Researchers measured CuMnSb (cubic fluorite-like, F-43m, 12 atoms per cell) and found that its volume of the unit cell is 223.2 Å³.
When MgSiO3 (Pnma, Z = 4, 298 K, diffraction) is measured, the volume of the unit cell is 162.7 Å³.
When Ni2MnGa (L21, Fm-3m, 16 atoms per cell, polycrystal, 298 K, X-ray diffraction) is measured, the volume of the unit cell is 194.7 Å³.
When H6C2I2N (P-1, 22 atoms per cell, 295 K, diffraction) is measured, the volume of the unit cell is 324.3 Å³.
Researchers measured Ag2NiScF7 (Imma, Z = 4, powder) and found that its volume of the unit cell is 611.3 Å³.
Researchers measured V3Ga2N (cubic, P4332, Z = 4) and found that its volume of the unit cell is 290.1 Å³.
Researchers measured Ba3NaSi23 (Pm-3n, 54 atoms per cell, diffraction) and found that its volume of the unit cell is 1085 Å³.
When CdY2Se4 (spinel, Fd-3m, Z = 8) is measured, the volume of the unit cell is 1581 Å³.